First-principles data

r²SCAN+rVV10 predicts that SnMgNa2S4 (space group I-4) has an average volume per atom of 25 Å3/atom. DFT-r2SCAN predicts that MnCuAu14 (space group Amm2) has an average volume per atom of 17 Å3/atom. DFT-r2SCAN predicts that Co2Sc3 (space group C2/m) has an average volume per atom of 18 Å3/atom. r²SCAN+rVV10 gives C6H12O4·H2O (space group C2) an average volume per atom of 7 Å3/atom. In experiments on it, the volume is 7.92 Å³/atom (296 K, diffraction). AM05 predicts that η-AuSn4 (space group Ccce) (+0.8% biaxial strain in the (010) plane) has an average volume per atom of 25 Å3/atom. Experiment gives unstrained AuSn4 (Aea2) a volume of 24.84 Å³/atom (diffraction). DFT-r2SCAN predicts that CoScH6 (space group R-3m) has an average volume per atom of 6 Å3/atom. r²SCAN+U predicts that Co2Nb2O7 (space group C2/m) has an average volume per atom of 13 Å3/atom. DFT-r2SCAN gives Ir4VSi5 (space group P3m1) an average volume per atom of 15 Å3/atom. DFT-r2SCAN predicts that ScMgZn3 (space group Cmcm) has an average volume per atom of 17 Å3/atom. MACE-MPA-0 (machine-learned potential) gives ordered PbS0.2Se0.4Te0.4 (space group R3m) an average volume per atom of 32 Å3/atom. DFT-HSE06 predicts that Nb2MgO6 (space group P-42_1m) has an average volume per atom of 11 Å3/atom. Experimentally, Nb2MgO6 (Pbcn) has a volume of 11.31 Å³/atom (diffraction). r²SCAN+U predicts that Pu2CuCaO8 (space group Cmmm) has an average volume per atom of 13 Å3/atom.